MnNiRh4Ga2 (P4/mmm); r²SCAN with spin–orbit coupling; μ₀M_spin 0.75 T
intermetallic Co2CrAl (P4/mmm, tetragonal); r²SCAN with spin–orbit coupling; μ₀M_spin 0.82 T; vs experiment: Co2CrAl (Fm-3m): saturation moment per atom 0.325 μB (low temperature compared to Tc, SQUID magnetometry)
L10 iron palladium; r²SCAN with spin–orbit coupling; μ₀M_spin 1.49 T; vs experiment: FePd (L1_0, P4/mmm): saturation magnetisation 1.382 T (298 K)
intermetallic TaNi9In2 (P4/mmm, tetragonal); r²SCAN with spin–orbit coupling; μ₀M_spin 0.06 T
rubidium sodium titanium fluoride Rb2NaTiF6 (Immm, orthorhombic); r²SCAN with spin–orbit coupling; μ₀M_spin 0.08 T
intermetallic TiCr3Ni12 (P4/mmm, tetragonal); r²SCAN with spin–orbit coupling; μ₀M_spin 0.44 T
intermetallic V2RhIr3 (Cmmm, orthorhombic); r²SCAN with spin–orbit coupling; μ₀M_spin 0.12 T
Fe2NbS3 (P21/m); r²SCAN with spin–orbit coupling; μ₀M_spin 0.53 T
intermetallic TaMnPt2 (P4/mmm, tetragonal); r²SCAN with spin–orbit coupling; μ₀M_spin 0.39 T
intermetallic Fe2Co3Ni4 (C2/m, monoclinic); r²SCAN with spin–orbit coupling; μ₀M_spin 1.65 T
intermetallic Cr3MnAl2 (P4mm, tetragonal); r²SCAN with spin–orbit coupling; μ₀M_spin 0.09 T
Fe3CoP4 (Pm); r²SCAN with spin–orbit coupling; μ₀M_spin 0.08 T
intermetallic MoCr2Ni9 (P4/mmm, tetragonal); r²SCAN with spin–orbit coupling; μ₀M_spin 0.54 T
Sc3NbCo8 (R3m); r²SCAN with spin–orbit coupling; μ₀M_spin 0.60 T
hafnium vanadium selenide HfVSe4 (C2/m, monoclinic); r²SCAN with spin–orbit coupling; μ₀M_spin 0.10 T
niobium iron silicide Nb4FeSi3 (I4/mcm, tetragonal); r²SCAN with spin–orbit coupling; μ₀M_spin 0.24 T
FeNi3Pt (P-1); r²SCAN with spin–orbit coupling; μ₀M_spin 1.11 T
manganese vanadium selenide MnVSe4 (P2/m, monoclinic); r²SCAN with spin–orbit coupling; μ₀M_spin 0.39 T
cobalt ruthenium sulfide CoRuS4 (P21/c, monoclinic); r²SCAN with spin–orbit coupling; μ₀M_spin 0.13 T
MnFe2Sn3 (Cmmm); r²SCAN with spin–orbit coupling; μ₀M_spin 0.79 T
CsO8S2V (P-3, trigonal); r²SCAN with spin–orbit coupling; μ₀M_spin 0.13 T
CoIr3 (I4/mmm); r²SCAN with spin–orbit coupling; μ₀M_spin 0.56 T
intermetallic CoIr5Ga6 (Cmmm, orthorhombic); r²SCAN with spin–orbit coupling; μ₀M_spin 0.07 T
intermetallic Co5Ni2Pt (Pmmn, orthorhombic); r²SCAN with spin–orbit coupling; μ₀M_spin 1.43 T
Y2CoPt4Ge3 (P-4m2); r²SCAN with spin–orbit coupling; μ₀M_spin 0.15 T
intermetallic NiPd4Cu (P4/mmm, tetragonal); r²SCAN with spin–orbit coupling; μ₀M_spin 0.27 T
V12FeGa3 (Pmmm); r²SCAN with spin–orbit coupling; μ₀M_spin 0.11 T
intermetallic FeCo3 (I4/mmm, tetragonal); r²SCAN with spin–orbit coupling; μ₀M_spin 2.16 T
Ti4Nb2In (C2/m); r²SCAN with spin–orbit coupling; μ₀M_spin 0.43 T
YFe3 (R-3m); r²SCAN with spin–orbit coupling; μ₀M_spin 1.21 T; vs experiment: net moment 1.22 μB/atom (at a low temperature)
MnNi7 (Fm-3m); r²SCAN with spin–orbit coupling; μ₀M_spin 1.14 T
CaZrNi10 (Pmmm); r²SCAN with spin–orbit coupling; μ₀M_spin 0.28 T